Simulation summary

Calculations on Sr₄PS₂ [Cmcm] with r2SCAN+rVV10 yield an elastic constant (C11) of 92.9 GPa, an elastic constant (C12) of 28.3 GPa, an elastic constant (C13) of 21.0 GPa, an elastic constant (C22) of 70.2 GPa, an elastic constant (C23) of 27.2 GPa and an elastic constant (C33) of 74.0 GPa. Calculations on BaAl₂TiO₆ [R3̄] with PBEsol yield a volume of 13.3 Å³/atom. Calculations on Na₃VF₆ (sodium hexafluorovanadate(III)) [P2₁/c] with r2SCAN+U yield a bulk modulus of 53 GPa. Calculations on TiZr₂Zn₃ [P4/mmm] with PET-OMat-S (machine-learned potential) yield an elastic constant C44 of 73.95 GPa, a Poisson's ratio (Hill average) of 0.322, a longitudinal speed of sound in a polycrystal of 4.937 km/s, a transverse speed of sound in a polycrystal of 2.529 km/s and an elastic Debye temperature of 324.3 K. With r2SCAN+rVV10, we obtain for Na₃LaU₂Te₆ [C2/m] an energy above hull of 0.0 meV/atom, a cohesive energy of 4.21 eV/atom, a density of 6.01 g/cm³ and a formation energy with spin-orbit coupling of -1.295 eV/atom. Calculations on NiAlGe [F4̄3m] (at 4 GPa) with LDA yield a density of states within about 0.2 eV of the Fermi level of 0.323 states/eV per atom and a mean Fermi velocity of 9.240 10⁵ m/s. Calculations on AgSbSe2 [Pnma] with r2SCAN+rVV10 yield a volume of 26.4 Å³/atom. Calculations on Y₂Rh₆BC [Fm3̄m] with r2SCAN yield a highest phonon frequency of 628 cm-1, a mean phonon frequency of 223 cm-1, a Debye temperature of the mean phonon frequency of 427 K, a widest phonon gap of 140 cm-1, a zero point energy of 41.4 meV/atom and an isochoric specific heat at 298 K of 0.270 J/(g K). Calculations on Ba₃Si₂P₄ [C2/c] with r2SCAN+rVV10 yield a field gradient Vzz (Si) of -2.21 ×10²¹ V/m² and a field gradient's asymmetry (Si) of 0.92. With HSE06, we obtain for Cu₄CoGe₂S₇ [C2] a calculated band gap of 1.65 eV. Calculations on Ti₂PdSb [P4/mmm] with r2SCAN yield a volume of 17.3 Å³/atom. As measured, InCl3 (C2/m) has a = 6.415, b = 11.09, c = 6.292 Å (229.99 K, X-ray diffraction, on the paper's own axes). With revPBE+D3, we obtain for InCl₃ (indium(III) chloride) [C2/m] a lattice constant a of 6.439 Å, a lattice constant b of 11.142 Å, a lattice constant c of 6.283 Å and a cell angle β of 109.63 degrees. Calculations on MnF₃ (manganese trifluoride) [P4/m] with r2SCAN+U yield a magnetic moment of 1.00 μB/atom. With r2SCAN+rVV10, we obtain for BiI2Cl [C2/m] a volume of 40.2 Å³/atom. Calculations on BaCa4Cd [P4/mmm] with HSEsol yield a lowest optical phonon at the zone centre (negative if imaginary) of 39.86 cm⁻¹. With r2SCAN, we obtain for LaMgAuIn [F4̄3m] a mean Bader charge (La) of 1.38 e, a mean Bader charge (Mg) of 1.46 e, a mean Bader charge (Au) of -1.67 e and a mean Bader charge (In) of -1.17 e. Calculations on NbFeBC [P4/nmm] with GAM yield a density of states within about 0.2 eV of the Fermi level of 0.328 states/eV per atom, a spin polarisation near the Fermi level of 7.94 % and a largest spin moment on one atom of 2.054 μB. Calculations on Mg₂AgAl₂ [C2/m] with r2SCAN yield a field gradient Vzz (Al) of 1.76 ×10²¹ V/m², a field gradient's asymmetry (Al) of 0.83, a quadrupole coupling size (Al) of 6.25 MHz and a highest NQR line (Al) of 1.70 MHz. Calculations on the (100) surface of Ti3P [I-4] with r2SCAN yield a work function of 3.56 eV. Calculations on VMo2O6 [P42/mnm] with r2SCAN+U+rVV10 yield a formation energy of -2.19 eV/atom. With r2SCAN+rVV10, we obtain for K₂SrCuCl₅ [Cmc2₁] an electron mass (along a) of 0.34 m_e, an electron mass (along c) of 0.49 m_e and an electron mass (along b) of 0.59 m_e. With r2SCAN, we obtain for Li2AlH5 [Cmcm] a field gradient Vzz (Li) of 0.054 ×10²¹ V/m², a field gradient's asymmetry (Li) of 0.05, a quadrupole coupling size (Li) of 0.052 MHz, a highest NQR line (Li) of 0.026 MHz, a field gradient Vzz (Al) of 2.34 ×10²¹ V/m² and a field gradient's asymmetry (Al) of 0.34. Calculations on NbF₄ (niobium tetrafluoride) [I4/mmm] (+1% biaxial strain in the (001) plane) with rVV10 yield a density of states within about 0.2 eV of the Fermi level of 0.628 states/eV per atom, an energy relative to the unstrained cell of 2.222 meV/atom and a mean in-plane stress, positive in tension of 2.730 GPa. With r2SCAN+rVV10, we obtain for MgCd2ZnSe4 [I-4] a lattice thermal conductivity along a at 300 K by the Boltzmann equation in r2SCAN of 5.21 W/(m K), a lattice thermal conductivity along b at 300 K by the Boltzmann equation in r2SCAN of 5.21 W/(m K), a lattice thermal conductivity along c at 300 K by the Boltzmann equation in r2SCAN of 4.80 W/(m K), a free path beyond which half of the heat is carried at 300 K by the Boltzmann equation in r2SCAN of 139.4 nm, a mean lattice thermal conductivity with one isotope of each element at 300 K by the Boltzmann equation in r2SCAN of 5.17 W/(m K) and a share of the heat-carrying phonons' scattering that is by four-phonon collisions at 300 K by the Boltzmann equation in r2SCAN of 18.0 %. Calculations on silver at an interstitial site in monoclinic zirconium oxide with r2SCAN, against HSE06's band edges yield a defect's donor level, below the conduction-band bottom of 0.73 eV, a defect's deepest level, from the nearer band edge of 1.68 eV and a defect's acceptor level, above the valence-band top of 4.47 eV. Calculations on a (101̄0)-oriented Ba₃ZrSn₂O₉ surface [P3̄m1] (outermost layer half a plane of O, subsurface BaSnO, 2 O and BaZrO, from the bulk band edges) with HSE06 yield a surface ionization energy of 7.18 eV. With r2SCAN+rVV10, we obtain for RbPaSe₂S [P4/mmm] a formation energy of -1.66 eV/atom. With r2SCAN+rVV10, we obtain for LiTl₂CmCl₆ [P1̄] a mean Bader basin volume (Li) of 3.6 Å³, a mean Bader basin volume (Tl) of 31.9 Å³, a mean Bader basin volume (Cm) of 18.6 Å³ and a mean Bader basin volume (Cl) of 30.4 Å³. With vdW-DF3-opt1, we obtain for Sn₄TiS₄Se₆ [P3m1] (+2.25% biaxial strain in the (0001) plane, other dimensions held) an energy relative to the unstrained cell of 9.832 meV/atom and a mean in-plane stress, positive in tension of 2.942 GPa. With HSE06, we obtain for hydrogen at an interstitial site in WO₂Cl₂ (tungsten dioxydichloride) [Pmc2₁] (remark: further charges may be stable) a transition level above valence band (+1/0) of 2.44 eV and a transition level below conduction band (+1/0) of 0.76 eV. With HSE06 with r2SCAN's spin-orbit shift, we obtain for monolayer HgI₂ stacked on monolayer HfNCl a calculated lower sheet's gap of 3.37 eV and a calculated upper sheet's gap of 2.56 eV. With r2SCAN, we obtain for AcV₃O₉ [C222₁] a mean Bader charge (Ac) of 2.45 e, a mean Bader charge (V) of 2.29 e and a mean Bader charge (O) of -1.03 e.